First-principles data

We ran r2SCAN+U on NaPuO3 [Pnma] and found that its V/N is 13.7 Å³ per atom. When Au3 Ga1 Te4 [I-42m, no. 121] is calculated with r2SCAN+D4, the V/N is 29.6 Å³ per atom. When C2 Li1 N1 O1 Zr3 [P4/mmm, no. 123] is calculated with r²SCAN, the V/N is 12.0 Å³ per atom. When Au1 Pd3 Y2 [P4mm, no. 99] is calculated with r²SCAN, the V/N is 19.5 Å³ per atom. When As8 Ge1 Mg4 Sn3 [P1, no. 1] is calculated with r²SCAN, the V/N is 26.9 Å³ per atom. We ran r²SCAN on clinopyroxene ZnSiO3 and found that its V/N is 11.1 Å³ per atom. In experiments on ZnSiO3 (C2/c), the volume is 11.05 Å³/atom (diffraction). When Sb1 Sc2 [P4/nmm, no. 129] is calculated with r²SCAN, the V/N is 23.2 Å³ per atom. As measured, Sb1 Sc2 (P4/nmm) has a volume of 23.09 Å³/atom (293 K, diffraction). When Al1 Ga1 P1 Sb1 [P-4m2, no. 115] (at 4.5 GPa) is calculated with PET-MAD-S 1.6+D3(BJ) (machine-learned potential), the V/N is 22.7 Å³ per atom. When rock-salt ThN [Fm-3m, no. 225] is calculated with r²SCAN, the V/N is 17.3 Å³ per atom. When it is measured, the volume is 17.07 Å³/atom (diffraction). We ran PET-OMat-S+D3(BJ) (machine-learned potential) on Cd1 Hg1 Se2 [Cm, no. 8] (at 4 GPa) and found that its V/N is 27.2 Å³ per atom. We ran r²SCAN on Cu1 O4 Se1 [Pnma, no. 62] and found that its V/N is 12.4 Å³ per atom. We ran r²SCAN on B1 Ba3 N3 [P4/mmm, no. 123] and found that its V/N is 21.1 Å³ per atom. When Ge2 Sb1 Te4 [C2/m, no. 12] is calculated with r2SCAN+rVV10, the V/N is 30.1 Å³ per atom. We ran r²SCAN on Si5 Sn1 [Imm2, no. 44] and found that its V/N is 22.2 Å³ per atom. When Ba1 Ca1 Sr2 Te4 [Cmmm, no. 65] is calculated with PBEsol+D3(BJ)-ATM, the V/N is 34.6 Å³ per atom. When Cd1 O4 Sn3 [I4mm, no. 107] (at 6 GPa) is calculated with LDA, the V/N is 14.6 Å³ per atom. We ran GFN1-xTB (tight binding) on Bi3 Se4 [R-3m, no. 166] (remark: doubtful: it relaxed to a cell whose proportions differ from the given one's by over 8%) and found that its V/N is 25.8 Å³ per atom. When it is measured, the volume is 29.67 Å³/atom (diffraction). We ran PET-OMAD-S (machine-learned potential) on Au4 Rh1 Sc1 [C2/m, no. 12] and found that its V/N is 16.5 Å³ per atom. We ran LAK on B6 Na3 O13 V1 [P2_12_12_1, no. 19] and found that its V/N is 10.5 Å³ per atom. Experimentally, it has a volume of 10.77 Å³/atom (273 K, diffraction). When Cu2 In2 S1 Te3 [C2, no. 5] is calculated with r2SCAN+rVV10, the V/N is 27.4 Å³ per atom. We ran PBEsol on As2 Cr1 Zr1 [P-3m1, no. 164] and found that its V/N is 17.8 Å³ per atom. We ran PBE0 on Ir1 S2 [Pnma, no. 62] and found that its V/N is 16.5 Å³ per atom. In experiments on it, the volume is 16.54 Å³/atom (diffraction). When Ta3Ag [Pm-3n] is calculated with PET-OMAD-S (machine-learned potential), the V/N is 17.3 Å³ per atom. We ran r²SCAN on Au1 In1 Sr1 [P-1, no. 2] and found that its V/N is 26.8 Å³ per atom.